Calculated properties

compound; symmetry; case; method; remark; result; measured
orthorhombic MgAg₅Au₆; Cmmm; -; DFT (r2SCAN); -; "silver 4d density of states at the Fermi energy per eV per silver atom 0.040; gold 5d density of states at the Fermi energy per eV per gold atom 0.080"; -
Cr3S4-type Co₃Se₄; -; -; DFT (r2SCAN); -; "maximum atomic magnetic moment μ_max 2.09 μB; magnetic polarization J 0.00 T; magnitude of the spin polarisation P at the Fermi energy 0.00 %; ferromagnetic stabilization energy relative to the lowest competing magnetic order -74 meV per magnetic atom"; -
Pt2Sn3; P63/mmc; dilute Mn solute; DFT (r2SCAN); "it replaces Sn; with a chemical potential of -0.13 eV for the replaced atom"; solution enthalpy referenced to the pure solute element -0.28 eV; -
half-Heusler ZrRhBi; -; -; DFT (r2SCAN); signs depend on the cell's orientation; r41^el 2.75 pm/V; -
LiTl3O2; C2/m; -; r²SCAN+rVV10 shifted to the HSE06 gap; -; "refractive index in the long-wavelength limit 2.98; optical dielectric constant 8.86; n at 589 nm 3.68; birefringence Δn at long wavelengths 0.409; birefringence (λ = 589 nm) 1.071; lowest photon energy with direct absorption coefficient α_dir ≥ 1 μm⁻¹ 1.39 eV"; -
stannite-type Cu₂MnSnSe₄(001) slab; -; outermost layer a half layer of Cu, subsurface 2 Se, pattern: 2 of 2 that end so, from the bulk band edges; hybrid DFT (HSE06); -; surface IP 5.38 eV; -
Sc2RhIrGa4; Amm2; -; DFT (r2SCAN); -; "C44 10.5 GPa; C55 60.1 GPa; C66 76.4 GPa"; -
rhombohedral Sb; -; (101̄0)-plane biaxial strain: +1.5%; v2-sregTM; -; density of states within about 0.2 eV of the Fermi energy 0.070 states/eV per atom; -
Ru4CuAl5; P4/mmm; +3% uniaxial strain along [100]; PET-OMAD-S (machine-learned potential); -; volume 13.2 Å^3/atom; -
1T-HfS₂; P3̄m1; Mo dopant on a Hf site (MoHf), growth conditions most conducive to defect formation; r²SCAN+rVV10 with HSE06 band edges; further charges may be stable; "formation energy in the +2 charge state with the Fermi level at the valence band maximum 0.94 eV; formation energy in the +1 charge state with the Fermi level at the valence band maximum 1.21 eV; formation energy in the 0 charge state with the Fermi level at the valence band maximum 1.67 eV; formation energy in the -1 charge state with the Fermi level at the valence band maximum 2.96 eV; formation energy in the -2 charge state with the Fermi level at the valence band maximum 5.15 eV"; -
monoclinic Y₃US₆; P2₁/m; -; DFT (r2SCAN); -; volume 23.6 Å^3/atom; -
alpha-GeSe; Pnma; -; HSEsol; -; "a 10.746 angstrom; unit cell dimension b 3.797 angstrom; lattice constant c 4.407 angstrom"; a = 10.818, b = 3.833, c = 4.388 Å (powder XRD, on the paper's own axes)
BaMg(CO3)2; R-3; F on O's site; r²SCAN with HSE06 band edges; -; "unpaired-spin count for q = +1 0.00; unpaired-spin count for q = 0 1; unpaired-spin count for q = -1 0.00"; -
cubic MgTiPtZn; F4̄3m; -; DFT (r2SCAN); -; "bulk modulus divided by modulus of rigidity 2.64; P-wave velocity VP 4.75 km s⁻¹; transverse elastic wave velocity vt 2.38 km s⁻¹; mean sound velocity vm 2.67 km s⁻¹; Debye temperature 319 K; κL,min 0.85 W m⁻¹ K⁻¹"; -
monoclinic Be₄SbAsN₆; Cm; -; WC; doubtful: it includes the strain energy of another functional's geometry; enthalpy of mixing ΔH_mix from the Cmc21 end members Be₂SbN₃ and Be₂AsN₃ 8.681 meV per atom; -
Y2Ge2O7; C2/m; -; DFT (r2SCAN); -; avg. distance from Y to its 6 NNs 2.274 angstrom; -
LiHoP4O12; C2/c; -; DFT (r2SCAN); 4f levels left out; "energy above hull (E_hull) 0.0 meV per atom; mass density 3.70 g/cm³"; -
triclinic Hf₂ON₂; P1; O vacancy (VO), Wyckoff position 1a (0.56, 0.03, 0.78); hybrid DFT (HSE06); further charges may be stable; "(2+/+) CTL above the VBM 1.69 eV; (2+/+) CTL below the CBM 1.47 eV; (+/0) CTL above the VBM 2.14 eV; (+/0) CTL below the CBM 1.02 eV"; -
tetragonal Co₆AlGe; P4/mmm; -; DFT (r2SCAN); -; magnetic moment 1.17 Bohr magnetons per atom; -
rhombohedral Li₂PbMnI₆; R3; -; r²SCAN+U+rVV10; -; magnitude of the Mn spin magnetic moment with spin-orbit coupling 4.62 μB; -
orthorhombic EuBiW₂O₉; Pnma; -; B3LYP; -; magnetic moment 0.46 Bohr magnetons per atom; -
Ni3PtGa2; Cmmm; -; DFT (r2SCAN); -; "nickel 3d density of states at the Fermi energy per eV per nickel atom 0.55; platinum 5d density of states at the Fermi energy per eV per platinum atom 0.37; gallium 4s density of states at the Fermi energy per eV per gallium atom 0.063; gallium 4p density of states at the Fermi energy per eV per gallium atom 0.16"; -
monoclinic Ag₂MgP₂S₆; C2/c; -; r²SCAN+rVV10; -; "RMS atomic displacement (Ag, a axis, 298 K) 0.124 angstrom; root-mean-square displacement of silver atoms along b at 298 K 0.125 angstrom; root mean square atomic displacement (Ag, ∥ c, 298 K) 0.293 angstrom; RMS atomic displacement (Mg, a axis, 298 K) 0.113 angstrom; root-mean-square displacement of magnesium atoms along b at 298 K 0.108 angstrom; root mean square atomic displacement (Mg, ∥ c, 298 K) 0.130 angstrom"; -
cubic MgZnCo₄S₈; F4̄3m; -; r²SCAN shifted to the HSE06 gap; -; "direct contribution to the absorption coefficient at 589 nm 0.00 per μm; photovoltaic efficiency limit of a 0.5 μm film from direct optical transitions 6.8 %"; -
SnNb3S6; P63/mcm; -; DFT (r2SCAN); -; "average phonon frequency of the Sn atoms 72 cm⁻¹; average phonon frequency of the Nb atoms 209 cm⁻¹; average phonon frequency of the S atoms 288 cm⁻¹"; -
K(110) on LaAlO3(11−20) (rhombohedral perovskite structure); -; -; r²SCAN+rVV10; -; interface spacing 2.57 angstrom; -
tetragonal Mg₅FeRh₆; P4/mmm; -; DFT (r2SCAN); -; "maximum atomic magnetic moment μ_max 3.46 μB; magnetic polarization J 0.31 T; magnitude of the spin polarisation P at the Fermi energy 3 %; ferromagnetic stabilization energy relative to the lowest competing magnetic order 18 meV per magnetic atom"; -
monoclinic Pb₃CdSeTe₃; Cm; external pressure of 4 GPa; hybrid DFT (HSE06); -; computed minimum direct energy gap 1.249 eV; -
orthorhombic BaB₂Se₄; Cccm; Si dopant on a B site (SiB), growth conditions most conducive to defect formation; r²SCAN+rVV10 with HSE06 band edges; further charges may be stable; midgap formation energy 1.31 eV; -
monoclinic LuScTa₂O₈; P2; -; mBEEF; doubtful: it includes the strain energy of another functional's geometry; formation enthalpy -3.45 eV/atom; -
orthorhombic Bi₂Te₃; Fmm2; n-type carriers; HSE06+SOC; -; (PF/τ)_max (900 K, abs(S) ≥ 100 μV/K) 12 ×10¹⁰ W/(m K² s); -
YMg2ZrAu4; P4/mmm; -; DFT (r2SCAN); -; "resistivity at 300 K with current parallel to a 27 μΩ·cm; electrical resistivity along the c axis at 300 K 23 μΩ·cm"; -